Computed values

HSE06 + SOC predicts that the junction between Si₁₋ₓGeₓ (x = 0.84375) and Si₁₋ₓGeₓ (x = 0.0625) (substrate: Si₀.₉₀₆₂₅Sn₀.₀₉₃₇₅(001)) has a conduction band offset ΔEc (positive if lower in Si₀.₁₅₆₂₅Ge₀.₈₄₃₇₅) of -0.563 eV, a valence band offset ΔEv (positive if lower in Si₀.₉₃₇₅Ge₀.₀₆₂₅) of 0.609 eV, a theoretical energy gap of Si₀.₁₅₆₂₅Ge₀.₈₄₃₇₅ of 0.781 eV and a theoretical energy gap of Si₀.₉₃₇₅Ge₀.₀₆₂₅ of 0.828 eV. r²SCAN+rVV10 predicts that hexagonal Ti(10-11)/tetragonal CoPt(101) has a shortest interatomic distance across the interface of 2.27 Å. DFT (r2SCAN) predicts that a-Si:H (43 at.% H, mass density 1.873 g cm⁻³) (remark: a learned potential made the glass) has a static dielectric constant ε0 of 9.38. RPBE predicts that the (101) facet of HfCu₆Ga₆ intermetallic (space group Immm) has an Ead of N using RPBE of -0.55 eV. DFT (r2SCAN) predicts that BaIn3Al (space group I4mm) has an interband contribution to ε2 at 0.5 eV of 46, an interband contribution to ε2 at 0.75 eV of 28, an interband contribution to ε2 at 1 eV of 20, an interband contribution to ε2 at 1.25 eV of 26, an interband contribution to ε2 at 1.5 eV of 31 and an interband contribution to ε2 at 2 eV of 27. PBEsol ΔSCF, scaled to measurement gives Sr₂Si₅N₈ (space group Pmn2₁) an estimated E_abs (Ce³⁺, lowest 4f→5d) of 2.89 eV. DFT (PBEsol) predicts that the scandium aluminum fluoride ScAlF₆ (space group Fm-3m) has a modulus of rigidity (Hill average) of 55.13 GPa, a VRH Young's modulus of 141.9 GPa, a C11 of 279.3 GPa, a C12 of 26.84 GPa and a C44 of 29.25 GPa. DFT (r2SCAN) gives CuBO2 (space group Fddd) a crystallographic density Dx of 2.98 g/cm^3, a signed distance to the hull of all other phases (positive above) of 309 meV atom⁻¹ and an atomisation energy per atom of 5.46 eV/atom. r²SCAN+rVV10 gives RuBi₄ intermetallic (space group P4/nbm) a real part ε1 of the complex permittivity for 633 nm light of 6.7 and an imaginary part of the dielectric function at 633 nm of 28. hybrid DFT (HSE06) predicts that LiNaSO₄ (space group I-4) has a lowest zone-centre optic mode frequency (negative when imaginary) of 115.0 cm^-1. r²SCAN+D3(BJ) predicts that the cadmium iridium fluoride CdIrF₆ (space group R-3) has an E_form of -1.96 eV/atom. In experiments on ZrTiO4 (orthorhombic, Pbcn), the density is 5.06 g/cm³. DFT (r2SCAN) predicts that zirconium titanate (space group I4₁md) has an energy above the convex hull of 63 meV atom⁻¹, an atomisation energy per atom of 7.09 eV/atom and a crystallographic density Dx of 4.84 g/cm^3.